Computed values

DFT-r2SCAN predicts that Sc₄B₃C in #166 has a root-mean-square Fermi velocity of 3.08 10⁵ m/s and a ratio of the middle to the lowest plasma frequency of 6.6.
PET-OMAD-S (machine-learned potential) predicts that hcp Hf in P63/mmc (+3% shear strain between [0001] and [11-20]) has a lowest optical phonon at the zone centre (negative if imaginary) of 64.04 cm⁻¹.
DFT-r2SCAN predicts that BeB2Se4 in P42/m has an energy of formation of -0.26 eV per atom.
When unstrained AlN (P63mc) is measured, the longitudinal speed of sound is 11.27 km/s and the Debye temperature is 1150 K (298 K). When unstrained AlN (wurtzite, P63mc) is measured, the transverse speed of sound is 6333 m/s, or 6.333 km/s. DFT-PBEsol predicts that wurtzite AlN ((0001)-plane biaxial strain: +3%) has a longitudinal speed of sound in a polycrystal of 10.09 km/s, a transverse speed of sound in a polycrystal of 6.013 km/s and an elastic Debye temperature of 893.9 K.
PET-MAD-S 1.6 (machine-learned potential) predicts that WMgBa₂S₆ in #225 has a lowest optical phonon at the zone centre (negative if imaginary) of -52.80 cm⁻¹.
DFT-r2SCAN predicts that LaNi2 in I4/mmm has a net moment of 0.00 μB per atom.
VASP (PBEsol with hybrid band edges) predicts that Ge, doped with 10^19.9 cm⁻³ Al, grown at 850 °C has a log10 of the holes per cm³ of 19.90 and a log10 of the compensating charge per cm³ of 12.84.
DFT-r2SCAN predicts that ThB₁₂ in #225 has a net moment of 0.00 μB per atom.
DFT-r2SCAN gives NiY₆C₃ in #164 a density of 4.76 g/cm³, an energy above competing phases of 85 meV/atom, a cohesive energy of 5.56 eV/atom and a states at Fermi level of 0.46 per eV per atom.
Experiment gives unstrained InP (F-43m) a band gap of 1.35 eV (300 K). GW (G0W0@LDA) gives zinc-blende InP in #216 (under uniaxial strain of +3% in the [001] direction, other dimensions fixed) a calculated band gap of 1.03 eV.
vdW-DF-C09 gives Li(In) (q = 0) in chalcopyrite InLiTe₂ (32-atom cell, μ_i = μ_i(pure element)) (remark: doubtful: it includes the strain energy of another functional's geometry) a defect formation energy of 1.19 eV.
Measurements on CuTe (Pmmn) find a density of 7.09 g/cm³ (orthorhombic, 298 K) and a cohesive energy of 578 kJ/mol (heats of formation). DFT-r2SCAN predicts that orthorhombic CuTe has a density of 6.57 g/cm³, a cohesive energy of 3.16 eV/atom and a states at Fermi level of 0.35 per eV per atom.
DFT-r2SCAN gives high-temperature clinoenstatite (MgSiO₃) in #15 a net moment of 0.00 μB per atom.
r²SCAN, of the electrons alone, at long wavelengths predicts that MgLiH₃ in #161 has a refractive index of 1.900 and a birefringence of 0.011.
When unstrained Al2MgC2 (P-3m1) is measured, the volume is 11.49 Å³/atom (298 K, diffraction). PET-OMat-S (machine-learned potential) gives T2-Al₂MgC₂ (-1% uniaxial deformation along [11-20]) a volume of 11.5 Å³ per atom.
As measured, Al2ZnS4 (Fd-3m) has a band gap of 3.5 eV (single crystal, 300 K, optical absorption edge). DFT (LDA) predicts that α-Al₂ZnS₄ has a calculated widest gap near the Fermi level of 2.282 eV and a calculated gap between filled and empty levels of 2.282 eV.
PBEsol+DMFT at 600 K with a fixed double counting, paramagnetic predicts that BePd₂Co₂ in #139 (double counting: fixed, kelvin: 600) has a paramagnet's gap by DMFT of 0.0 eV, a mass enhancement by DMFT of 2.3, an electronic heat capacity coefficient γ by DMFT, per formula unit of 58.9 mJ/(mol K²), a paramagnet's largest lasting local moment along one axis by DMFT of 0.9 μB and a largest instantaneous local moment along one axis by DMFT of 1.60 μB.
r²SCAN+rVV10 predicts that C₃N₃Cl₃ in #15 has a density of 2.02 g/cm³, an energy above competing phases of 105 meV/atom and a cohesive energy of 4.65 eV/atom.
As measured, NaBr (Fm-3m) has a highest zone-centre phonon of 135 cm⁻¹ (film, far-infrared transmission). DFT-PBEsol predicts that rock-salt NaBr (remark: without LO-TO splitting) has a top optical phonon of 137 cm⁻¹.
PBE+D3 predicts that ordered Ga₀.₅Al₀.₅Sb in #115 ((001)-plane biaxial strain: -1.2%) has a calculated smallest direct gap of 0.537 eV.
Experimentally, SnCs2Cl6 (Fm-3m) has a volume of 30.77 Å³/atom (diffraction). PET-OMAD-S (machine-learned potential) predicts that vacancy-ordered double perovskite SnCs₂Cl₆ has a volume of 30.8 Å³ per atom.
Measurements on CdSO4 (orthorhombic, Pmn21) find a density of 4.691 g/cm³. DFT-r2SCAN predicts that CdSO₄ in #82 has a density of 3.95 g/cm³ and a cohesive energy of 4.02 eV/atom.
DFT-r2SCAN gives In₂Sr in #194 a volume of 29.8 Å³ per atom.
In experiments on Ta (Im-3m), the resistivity is 12.4 μΩ cm (bulk). DFT-r2SCAN predicts that Ta in #229 has a resistivity at 300 K of 14.3 μΩ cm.
DFT-PBEsol gives B1 MgSe a volume of 20.2 Å³ per atom.
PBE+D3 gives GaSbBP₃ in #156 a volume of 19.6 Å³ per atom.
DFT-r2SCAN gives elpasolite Rb2NaYF6 in Fm-3m a density of 3.83 g/cm³ and a cohesive energy of 4.78 eV/atom.
DFT-r2SCAN predicts that CsTaO2F2 in P-62m has an energy of formation of -3.27 eV per atom.
DFT-HSE06 predicts that LiClO4 in F-43m has a calculated band gap of 7.82 eV.
DFT-PBE predicts that GdCsS₂ in #194 has a density of 4.89 g/cm³, an energy above competing phases of -155 meV/atom and a cohesive energy of 4.48 eV/atom.
DFT-r2SCAN gives PtCeSi in #187 (remark: the magnetic order is undecided) a largest atomic moment of 0.72 μB, a magnetisation of 0.14 T, a size of the spin polarisation at Fermi level of 62 % and a lead of parallel spins over the best other order of 3 meV per magnetic atom.
DFT-PBEsol predicts that PdAg₃Mg₄Sb₄ in #215 has a transverse speed of sound in a polycrystal of 2.114 km/s and an elastic Debye temperature of 251.8 K.